Task: estimate the r2SCAN result for LaSi2Ge2 in P-3m1.
Answer: average volume per atom 21.7 Å³ per atom

Task: estimate the r2SCAN result for CaRhGeSi in Cmcm.
Answer: average volume per atom 19.0 Å³ per atom

Q: What does r²SCAN+rVV10 give for lanthanum thorium beryllium silicide (LaThBeSi₃) in C222₁?
A: The average volume per atom is 20.0 Å³ per atom.

Q: What does PBE give for sodium uranium antimonide (Na₃U₂Sb₄) in P6₃/mcm?
A: The average volume per atom is 26.6 Å³ per atom.

Q: What does r2SCAN give for thorium silicide (Th₃Si₂) in P4/mbm?
A: The average volume per atom is 25.7 Å³ per atom.
Experiment gives it a volume of 25.50 Å³/atom (diffraction).

Q: What does PBE give for MoP in P-6m2 (+3% biaxial strain in the (10-10) plane)?
A: The average volume per atom is 15.1 Å³ per atom.
Experimentally, unstrained MoP (P-6m2) has a volume of 14.35 Å³/atom (diffraction).

Task: estimate the PBE result for alpha-Ga4GeO8 in C2/m.
Answer: average volume per atom 11.3 Å³ per atom
In the lab, Ga4GeO8 (C2/m) shows a volume of 10.84 Å³/atom (diffraction).

Q: What does revPBE+D3(BJ) give for Al₃PAs₂ in Imm2?
A: The average volume per atom is 21.4 Å³ per atom.

Q: What does r²SCAN+U give for Ca4FeO5 in R-3m?
A: The average volume per atom is 12.9 Å³ per atom.

Task: estimate the r2SCAN result for Y3Pd4Ga7 in Immm.
Answer: average volume per atom 18.0 Å³ per atom

Task: estimate the HSE06 result for sodium beryllate (Na₂BeO₂) in Ibam.
Answer: average volume per atom 10.2 Å³ per atom
In the lab, Na2BeO2 (P21) shows a volume of 11.89 Å³/atom (diffraction).

Task: estimate the r2SCAN result for D022 NbGa₃.
Answer: average volume per atom 15.7 Å³ per atom
Experimentally, it has a volume of 15.65 Å³/atom (293 K, diffraction).

Q: What does MACE-MPA-0 (machine-learned potential) give for lanthanum manganese iron silicide (La₄MnFe₃Si₄) in P4̄m2 (+1.5% equibiaxial strain in (110))?
A: The average volume per atom is 20.3 Å³ per atom.

Task: estimate the r²SCAN+rVV10 result for bismuth trioxide (Bi₂O₃) in C2/c.
Answer: average volume per atom 17.3 Å³ per atom
When Bi2O3 (P-421c) is measured, the volume is 16.88 Å³/atom (diffraction).

Task: estimate the r2SCAN result for LiAlSi₂O₆ in P2₁2₁2.
Answer: average volume per atom 12.8 Å³ per atom
Measurements on LiAlSi2O6 (C2/c) find a volume of 9.71 Å³/atom (54 K, diffraction).

Task: estimate the r²SCAN+rVV10 result for ZrCl4 in I41/amd.
Answer: average volume per atom 22.5 Å³ per atom
Experimentally, ZrCl4 (P2/c) has a volume of 27.82 Å³/atom (diffraction).